Computed values

We ran HSE06 hybrid DFT on LuO$_{2}$Tl (space group R$\bar{3}$m, No. 166) and found that its volume is 16.3 Å³/atom.
When Si$_{4}$TaW (space group P4/mmm, No. 123) is calculated with DFT (PBEsol), the volume is 13.8 Å³/atom.
We ran r2SCAN+D4 on Hg3BrF5 (space group Cm) and found that its volume is 16.8 Å³/atom.
When K$_{7}$RbSnZn (space group P3m1, No. 156) is calculated with r2SCAN meta-GGA, the volume is 63.8 Å³/atom.
When Bi$_{3}$LuPd$_{3}$Y$_{2}$ (space group I$\bar{4}$m2, No. 119) is calculated with r2SCAN+rVV10, the volume is 24.3 Å³/atom.
When AlInSb$_{2}$ (space group P$\bar{4}$m2, No. 115) is calculated with DFT-LDA, the volume is 31.2 Å³/atom.
We ran DFT (PBEsol) on TiWAlC (space group P-6m2) and found that its volume is 13.2 Å³/atom.
When Al$_{3}$As$_{2}$InPSb (space group Amm2, No. 38) is calculated with PET-OMat-S (machine-learned potential), the volume is 25.7 Å³/atom.
We ran r2SCAN meta-GGA on zinc gallate (ZnGa$_{2}$O$_{4}$) (space group Pbam, No. 55) and found that its volume is 10.8 Å³/atom.
We ran DFT (PBEsol) on PdRh$_{3}$Sr$_{2}$ (space group R$\bar{3}$m, No. 166) and found that its volume is 18.7 Å³/atom.
We ran r2SCAN+rVV10 on NTe$_{2}$Th (space group Cmcm, No. 63) and found that its volume is 26.2 Å³/atom.
When Ba$_{4}$CaO$_{11}$Zr$_{3}$ (space group Amm2, No. 38) is calculated with r2SCAN meta-GGA, the volume is 16.4 Å³/atom.
We ran r2SCAN+rVV10 on La$_{2}$O$_{3}$Te (space group Cmm2, No. 35) and found that its volume is 19.2 Å³/atom.
We ran r2SCAN+rVV10 on Fr2CuIr(CN)6 (space group Fm-3m) and found that its volume is 19.0 Å³/atom.
When Al$_{2}$C$_{2}$Sr (space group P$\bar{3}$m1, No. 164) is calculated with HSE06 hybrid DFT, the volume is 14.0 Å³/atom.
We ran optB88-vdW on TaZrN2 (space group P3m1) (at 6 GPa) and found that its volume is 13.8 Å³/atom.
When hexagonal titanium diboride ((0001) plane strained biaxially by +1%) is calculated with r2SCAN meta-GGA, the volume is 8.6 Å³/atom. In experiments on unstrained TiB2 (P6/mmm), the volume is 8.55 Å³/atom (diffraction).
We ran r2SCAN+U on barium monoferrite (BaFe$_{2}$O$_{4}$) (space group I$\bar{4}$, No. 82) and found that its volume is 17.3 Å³/atom. As measured, BaFe2O4 (Cmc21) has a volume of 15.47 Å³/atom (diffraction).
When chalcopyrite CdGeAs2 (space group I-42d) is calculated with r2SCAN meta-GGA, the volume is 25.3 Å³/atom.
When KO$_{6}$Os$_{2}$ (space group Fm$\bar{3}$m, No. 225) is calculated with DFT (PBEsol), the volume is 12.2 Å³/atom. Experimentally, KO6Os2 (Fd-3m) has a volume of 14.25 Å³/atom (diffraction).
We ran PET-OMAD-S (machine-learned potential) on HfZr$_{3}$ (space group Pm$\bar{3}$m, No. 221) and found that its volume is 22.0 Å³/atom.
When F$_{2}$In$_{3}$N$_{5}$Zn$_{4}$ (space group I$\bar{4}$m2, No. 119) is calculated with r2SCAN+rVV10, the volume is 13.8 Å³/atom.
We ran DFT (PBEsol) on CaMg$_{3}$O$_{4}$ (space group Pm$\bar{3}$m, No. 221) and found that its volume is 10.7 Å³/atom.
We ran rSCAN on zinc-blende gallium arsenide (space group F$\bar{4}$3m, No. 216) and found that its volume is 22.9 Å³/atom. Measurements on it find a volume of 22.59 Å³/atom (diffraction).
We ran PET-OMat-S (machine-learned potential) on 2H-silicon carbide (space group P6$_{3}$mc, No. 186) and found that its volume is 10.5 Å³/atom. In the lab, it shows a volume of 10.34 Å³/atom (diffraction).
When As$_{4}$CaNaRh$_{4}$ (space group P4/mmm, No. 123) is calculated with r2SCAN meta-GGA, the volume is 18.8 Å³/atom.
We ran r2SCAN+D4 on niobium oxide diiodide (NbOI$_{2}$) (space group C2, No. 5) and found that its volume is 27.7 Å³/atom.
When PbV2O6 (space group R3) is calculated with r2SCAN meta-GGA, the volume is 13.7 Å³/atom.
When Ga$_{2}$IrLi (space group Fm$\bar{3}$m, No. 225) is calculated with DFT (PBEsol), the volume is 13.6 Å³/atom. In experiments on it, the volume is 13.53 Å³/atom (diffraction).
We ran r2SCAN+U on CoLi$_{2}$O$_{4}$Zr (space group I$\bar{4}$m2, No. 119) and found that its volume is 9.8 Å³/atom.
When GaSeTeTl (space group R3m, No. 160) is calculated with DFT-LDA, the volume is 29.3 Å³/atom.
We ran r2SCAN0 on LiBeCl3 (space group C2/m) and found that its volume is 20.8 Å³/atom.